Experimental results

When Rb (bcc, A2, Im-3m, 2 atoms per cell, 273 K) is measured, the unit cell volume is 185.2 Å³, or 92.60 Å³ per atom.
When Cs3Mo2Cl9 (P63/mmc, Z = 2, diffraction) is measured, the unit cell volume is 813.9 Å³, or 29.07 Å³ per atom.
Researchers measured Ir (fcc, Fm-3m, 4 atoms per cell, 298 K) and found that its unit cell volume is 56.62 Å³, or 14.16 Å³ per atom.
Researchers measured CsWCl6 (C2/c, 32 atoms per cell, diffraction) and found that its unit cell volume is 917.7 Å³, or 28.68 Å³ per atom.
When FeAs2 (Pnnm, Z = 2, diffraction) is measured, the unit cell volume is 91.46 Å³, or 15.24 Å³ per atom.
Researchers measured Al2O3 (corundum, R-3c, hexagonal axes, Z = 6, 300 K, XRD and RHEED) and found that its unit cell volume is 254.1 Å³, or 8.47 Å³ per atom.
Researchers measured Gd3Sc2Ga3O12 (garnet, Ia-3d, 160 atoms per cell, single crystal, 298 K) and found that its unit cell volume is 1985 Å³, or 12.40 Å³ per atom.
Researchers measured Tb2Ti2O7 (pyrochlore, Fd-3m, Z = 8, 4 to 25 K, low-temperature plateau, crushed single crystal, synchrotron powder diffraction) and found that its unit cell volume is 1042 Å³, or 11.84 Å³ per atom.
When C10H2KO8S4 (P-1, 25 atoms per cell, 293 K, diffraction) is measured, the unit cell volume is 343 Å³, or 13.72 Å³ per atom.
When Bi2Se3 (R-3m, hexagonal axes, Z = 3, powder X-ray diffraction) is measured, the unit cell volume is 429.8 Å³, or 28.66 Å³ per atom.
Researchers measured Mg5NbB3O12 (Pnma, Z = 4, diffraction) and found that its unit cell volume is 825.3 Å³, or 9.83 Å³ per atom.
When ZnSnO3 (R3c, hexagonal axes, 30 atoms per cell, powder) is measured, the unit cell volume is 335.8 Å³, or 11.19 Å³ per atom.
When UCo (UCo type, bcc, I213, Z = 8) is measured, the unit cell volume is 256.7 Å³, or 16.04 Å³ per atom.
Researchers measured RbI (NaCl structure, Fm-3m, 8 atoms per cell, x-ray diffraction) and found that its unit cell volume is 393 Å³, or 49.13 Å³ per atom.
Researchers measured H2C2N (Pna21, 40 atoms per cell, 230 K, diffraction) and found that its unit cell volume is 417.5 Å³, or 10.44 Å³ per atom.
Researchers measured Na2SrP2H16S6O8 (C2/c, Z = 4, 223 K, diffraction) and found that its unit cell volume is 1782 Å³, or 12.73 Å³ per atom.
Researchers measured PaO2 (Fm-3m, Z = 4, diffraction) and found that its unit cell volume is 166.8 Å³, or 13.90 Å³ per atom.
Researchers measured ZnFe2O4 (spinel, Fd-3m, 56 atoms per cell) and found that its unit cell volume is 600.6 Å³, or 10.72 Å³ per atom.
Researchers measured La2CuSbS5 (Ima2, 36 atoms per cell, single crystal, single-crystal X-ray diffraction) and found that its unit cell volume is 773 Å³, or 21.47 Å³ per atom.
When PrRh6Ge4 (P-6m2, Z = 1, X-ray diffraction) is measured, the unit cell volume is 170.4 Å³, or 15.49 Å³ per atom.
When ScAuSn (MgAgAs type, F-43m, 12 atoms per cell, X-ray powder diffraction) is measured, the unit cell volume is 264.9 Å³, or 22.07 Å³ per atom.
Researchers measured SrF2 (fluorite, Fm-3m, 12 atoms per cell) and found that its unit cell volume is 195 Å³, or 16.25 Å³ per atom.
When C5H8ClN2O4 (P-1, Z = 2, 291 K, diffraction) is measured, the unit cell volume is 400.9 Å³, or 10.02 Å³ per atom.
When Gd3Ni13B2 (P6/mmm, Z = 1, 298 K) is measured, the unit cell volume is 233.3 Å³, or 12.96 Å³ per atom.